As measured, BeO (wurtzite, P63mc) at ambient pressure has a band gap of 10.6 eV.
Q: What does PBE0 give for BeO (space group No. 223) (P = 10 GPa)?
A: The calculated Eg is 8.02 eV.

Experiment gives Ti4O7 (phase not stated) an optical gap of 0.25 eV (low-temperature phase, approximate, optical absorption onset).
Task: estimate the HSE06 result for Magnéli phase Ti₄O₇.
Answer: calculated Eg 1.50 eV

Q: What does r2SCAN give for Nb₃Ru₄Zn (space group No. 139)?
A: The calculated Eg is 0.00 eV.

Task: estimate the r2SCANh result for BaLu₂O₄ (space group No. 62).
Answer: calculated Eg 4.46 eV

Q: What does HSE06 give for La₂InAsN₂ (space group No. 186)?
A: The calculated Eg is 1.79 eV.

Task: estimate the HSE06+D3 result for SnGeO3 (space group R-3).
Answer: calculated Eg 2.60 eV

Task: estimate the PBEsol result for HgZn₂Te₃ (space group No. 44).
Answer: calculated Eg 0.43 eV

Task: estimate the HSE06 result for MgV₂O₄ (space group No. 8).
Answer: calculated Eg 2.72 eV